According to r²SCAN, rhodium dinitride (RhN$_2$) (space group Pnnm, No. 58) has a lattice parameter a of 4.015 Å, a b of 4.868 Å, a c-axis length of 2.823 Å, a crystal density of 7.878 g cm⁻³, an avg. NN distance r$_{NN}$ of 1.561 Å and a shortest center-to-vertex distance in the N coordination polyhedron of 1.303 Å. Experiment gives it a = 3.982, b = 4.858, c = 2.834 Å (on the paper's own axes).
At the optB88-vdW level, AlB2-type NbB2 (space group P6/mmm) shows a lattice parameter a of 3.104 Å and a c-axis length of 3.359 Å. Experiment gives NbB2 (P6/mmm) a = 3.089, c = 3.303 Å (ε, hexagonal).
According to r²SCAN, CuAl3 (space group C2/c) has a lattice parameter a of 5.475 Å, a b of 11.02 Å, a c-axis length of 4.743 Å, a crystal density of 4.083 g cm⁻³, an avg. NN distance r$_{NN}$ of 2.694 Å and a conventional-cell β of 124.8 degrees.
At the r²SCAN level, Cu$_2$RuW (space group P4/mmm, No. 123) shows a lattice parameter a of 3.621 Å, a c-axis length of 4.025 Å, a crystal density of 12.97 g cm⁻³, an avg. NN distance r$_{NN}$ of 2.560 Å and an average distance d$_{avg}$ from Cu to the 12 nearest atoms of 2.658 Å.
According to GGA-PBEsol, FeUBa$_3$Se$_6$ (space group R$\bar{3}$c, No. 167) (remark: not the ground state) has a lattice parameter a of 12.34 Å and a c-axis length of 13.59 Å. When it is measured, a = 12.484, c = 13.926 Å (K4CdCl6 type).
According to r²SCAN, OsCs$_2$O$_2$F$_4$ (space group C2/m, No. 12) (+2.4% uniaxial strain along [001]) has a lattice parameter a of 10.61 Å, a b of 6.333 Å, a c-axis length of 5.106 Å, a crystal density of 5.461 g cm⁻³, an avg. NN distance r$_{NN}$ of 2.155 Å and a shortest center-to-vertex distance in the O coordination polyhedron of 1.737 Å.
At the r²SCAN level, AlBAs$_2$ (space group P$\bar{4}$m2, No. 115) (+1.6% uniaxial strain along [001]) shows a lattice parameter a of 3.644 Å, a c-axis length of 5.504 Å, a crystal density of 4.264 g cm⁻³, an avg. NN distance r$_{NN}$ of 2.227 Å, a shortest center-to-vertex distance in the B coordination polyhedron of 2.166 Å and a longest center-to-vertex distance in the B coordination polyhedron of 2.166 Å.
According to HSE, Cl substituting for O (next to 1 Ge and 1 Si) in GeSiN2O (space group Pc) (1 in 8) has a lattice parameter a of 5.127 Å, a b of 8.219 Å, a c-axis length of 5.779 Å, a doped-site bond distance d$_{avg}$, averaged over the 2 nearest neighbours of 2.431 Å and a ΔV$_{atom}$/V$_{atom}$ of 2.142 %.
At the B3LYP level, double perovskite strontium aluminum niobate shows a lattice parameter a of 7.836 Å. As measured, it has a = 7.786 Å (experimental cell edge).
According to r²SCAN, TiRuCoGa (space group F-43m) has a lattice parameter a of 5.921 Å, a crystal density of 8.883 g cm⁻³, an avg. NN distance r$_{NN}$ of 2.564 Å, a shortest center-to-vertex distance in the Ga coordination polyhedron of 2.564 Å and a longest center-to-vertex distance in the Ga coordination polyhedron of 2.564 Å.
At the r²SCAN level, Au$_4$Pd$_5$ (space group C2/m, No. 12) shows a lattice parameter a of 8.974 Å, a b of 4.015 Å, a c-axis length of 8.481 Å, a crystal density of 15.12 g cm⁻³, an avg. NN distance r$_{NN}$ of 2.812 Å and a conventional-cell β of 108.5 degrees.
According to r²SCAN, Mo2RuRh3Si2 (space group I4mm) (-2.4% uniaxial strain along [110]) has a lattice parameter a of 3.903 Å, a c-axis length of 13.98 Å, a crystal density of 10.26 g cm⁻³, an avg. NN distance r$_{NN}$ of 2.512 Å, a shortest center-to-vertex distance in the Ru coordination polyhedron of 2.435 Å and a longest center-to-vertex distance in the Ru coordination polyhedron of 2.435 Å.